DFT results

According to r2SCAN meta-GGA, Y2HfCo (space group Pnma) has an electric field gradient (EFG) V_zz at yttrium nuclei of -6.11 ×10²¹ V/m², an EFG asymmetry parameter η at the Y site of 0.53, an electric field gradient (EFG) V_zz at hafnium nuclei of -15.2 ×10²¹ V/m², an EFG asymmetry parameter η at the Hf site of 0.29, a Hf quadrupolar coupling constant C_Q (absolute value) of 1235 MHz and a highest Hf NQR frequency of 262 MHz.

According to HISS, paramelaconite (Cu4O3) (-2.4% biaxial strain in the (110) plane, other dimensions held) has a maximum local spin moment of 0.750 μ_B. Experimentally, Cu4O3 (I41/amd) has an ordered moment of 0.46 μB (for Cu, on Cu²⁺, the only magnetic site, by neutron diffraction, on a natural single crystal).

According to r²SCAN+rVV10, WTe2 (space group R3m) has a lowest zone-center optical phonon frequency (negative if imaginary) of 124.7 cm-1, a directionally averaged lattice thermal conductivity κ_L at 300 K of 18.57 W/mK, a lattice thermal conductivity perpendicular to the c axis at 300 K of 26.98 W/mK and a mean phonon thermal conductivity κ_ph at 300 K, excluding phonon-isotope scattering of 19.13 W/mK.

According to r²SCAN+U, Cu3Ca2O5 (space group Immm) has a hull distance of 52 meV per atom and a calculated density of 5.17 g cm⁻³.

According to r²SCAN+rVV10, SrAgCsBr4 (space group P2_1/m) has a heat of formation of -1.73 eV atom⁻¹.

At the r²SCAN+rVV10 with HSE06 band edges level, V_Se in ordered W0.25Mo0.75Se2 (space group P-6m2) (site 2h at 1/3 2/3 0.44) shows an unpaired-spin count for q = 0 of 0.00 and an unpaired-spin count for q = -1 of 1.

At the r²SCAN+rVV10 level, the Fm-3m Pt(111)/P-6m2 NbN(10-10) interface, coincidence cell 2 shows an ideal work of separation of 2.96 J m-2, a shortest distance across the interface of 2.02 Å and a contact potential across the interface of 0.114 eV.

At the DFT-LDA level, TiNi3SiGe (space group P-6m2) (remark: doubtful: it includes the strain energy of another functional's geometry) shows a heat of formation of -0.30 eV atom⁻¹.

At the r2SCAN meta-GGA level, Ga4In3Mg2 (space group P-1) shows an elastic constant C11 of 59.7 GPa, an elastic constant C12 of 45.3 GPa, an elastic constant C13 of 45.0 GPa, an elastic constant C22 of 53.7 GPa, an elastic constant C23 of 37.7 GPa and an elastic constant C33 of 62.8 GPa.

According to r2SCAN meta-GGA, Al5In2As4P3 (space group R3m) has a calculated density of 3.853 g cm⁻³, an average nearest-neighbor distance of 2.447 Å, an a-axis length of 4.035 Å, a c-axis lattice parameter of 69.42 Å and an average distance from the P site to its 4 nearest neighbors of 2.469 Å.

At the r²SCANh level, rock-salt RbF (space group Fm-3m) shows an aggregate shear modulus of 14.3 GPa, an isotropic Young's modulus of 37.3 GPa, an orientation-averaged Poisson's ratio of 0.299, a stiffness matrix element C11 of 66.0 GPa, a stiffness matrix element C12 of 13.4 GPa and a stiffness matrix element C13 of 13.4 GPa. When it is measured, the shear modulus is 12.84 GPa (rock salt, 295 K, Hill average of single-crystal constants, ultrasonic pulse), the Young's modulus is 33.35 GPa (NaCl structure, polycrystal, 298 K, Voigt-Reuss-Hill average of single-crystal constants, from single-crystal elastic constants), the Poisson's ratio is 0.299 (rock salt, 295 K, Hill average of single-crystal constants, ultrasonic pulse), the C11 is 55.25 GPa (300 K) and the C12 is 14 GPa (NaCl type, single crystal, 298 K).

According to r2SCAN meta-GGA, tetragonal SiS2 has a magnetic moment of 0.00 μB/atom.

At the r²SCAN+U+rVV10 level, MnPbKCl5 (space group C2/c) shows a volume per atom of 30.8 Å^3/atom.

At the r2SCAN meta-GGA level, ThO2 (space group Fm-3m) shows an electron occupation of the 6d subshell per thorium atom of 1.3, a centre of gravity of the occupied Th 6d states with respect to the top of the valence band of -2.48 eV, an electron occupation of the 5f subshell per thorium atom of 0.6, a centre of gravity of the occupied Th 5f states with respect to the top of the valence band of -1.19 eV, an electron occupation of the 2p subshell per oxygen atom of 4.7 and a centre of gravity of the occupied O 2p states with respect to the top of the valence band of -1.57 eV.

According to r2SCAN meta-GGA, BiPd3 (space group Pmmn) (on the lattice of Pd3Sn) has a lowest zone-center optical phonon frequency (negative if imaginary) of 66.85 cm-1.

At the PET-MAD-S 1.6+D3(BJ) (machine-learned potential) level, C5H5F3GaN (space group P2_1/c) shows a volume per atom of 10.3 Å^3/atom.